Compound  Symmetry  Case  Functional  Remark  Result  measured
CaGa4O7  C2/c  -  derived from AMSET without the carriers' screening of phonons (r²SCAN's bands fitted to HSE06's, with spin-orbit coupling), and from the phonons' Boltzmann equation (r²SCAN)  -  peak n-type ZT at 900 K with the lattice thermal conductivity scaled from 300 K 0.0671  -
Sr2LaIrO6  C2/m  -  HSE06 hybrid DFT  -  theoretical smallest valence-to-conduction band separation at the same k-point 1.44 eV  -
Hf3IrRu2  P4/mmm  -  SevenNet-l3i5 (machine-learned potential)  -  second-order elastic constant C44 40.96 GPa; Poisson's ratio (Voigt–Reuss–Hill average) 0.438; longitudinal sound velocity vl (polycrystalline) 4.110 km s⁻¹; polycrystalline shear wave velocity 1.368 km s⁻¹; θD^el 179.2 K  -
amorphous Ni–Ir–P (63 at.% Ni, 28 at.% Ir and 9 at.% P)  -  -  r2SCAN meta-GGA  a learned potential made the glass; some cells are partly ordered  harmonic vibrational heat capacity per unit mass at 500 K 0.259 J/g·K; harmonic vibrational heat capacity per unit mass at 600 K 0.261 J/g·K  -
CdHgO2  C2/m  at 300 kelvin  r2SCAN meta-GGA  -  median phonon mean free path for heat conduction 56 nm; thermal-conductivity-weighted median phonon group velocity 2.2 km s⁻¹; median phonon lifetime (heat-carrying modes) 27 ps  -
AlLa2N3  C2/c  -  r2SCAN meta-GGA  -  energy separation ΔE to the next valence band 0.01 eV  -
In3Lu5  P6_3/mcm  -  r²SCANh  -  ΔHf -0.47 eV/atom  -
Ca3NiSi6  P-3m1  -  GGA-PBEsol  -  ΔHf -0.51 eV/atom  -
AgCrKO4  P2_1/m  -  r2SCAN meta-GGA  -  energy separation ΔE to the next valence band 0.00 eV  -
WC-type NNb  -  -  DFT-LDA  -  volume 10.4 Å³/atom  volume = 10.44 Å³/atom (diffraction)
TmCoGa5  P4/mmm  -  r2SCAN meta-GGA  -  imaginary dielectric function ε2 (interband only) at 3 eV 23; imaginary dielectric function ε2 (interband only) at 5 eV 8.0  -
BaCr2O5  Pmmn  ε_[001] = +1.5%, uniaxial  r²SCAN+rVV10  -  theoretical bandgap 0.97 eV  -
monoclinic HfO2  P2_1/c  La–Cu defect pair (La_Hf–Cu_i)  r2SCAN meta-GGA  -  double donor level (2+/+) above Ev 0.62 eV; donor level (+/0) above Ev 1.87 eV; transition level (0/2−) above Ev 4.16 eV  -
Eu3As2S8  R-3c  (10-11) surface, ending in Eu over S, from the bulk band edges  HSE06 hybrid DFT  -  surface electron affinity χ 3.41 eV  -
AsGaInP  R3m  -  r²SCAN+rVV10  -  Vzz(In) -0.36 ×10²¹ V/m²; η of the EFG at In 0.00; magnitude of the In quadrupole coupling constant 6.81 MHz; highest pure quadrupole resonance frequency of indium 1.14 MHz; Vzz(Ga) -0.67 ×10²¹ V/m²; η of the EFG at Ga 0.00  -
C4HfNbTa2  Pmm2  neutral Ta monovacancy (site 1 of 2), 32 atoms/cell  SOGGA  doubtful  density of states within about 0.4 eV of the Fermi energy 0.267 states/eV per atom  -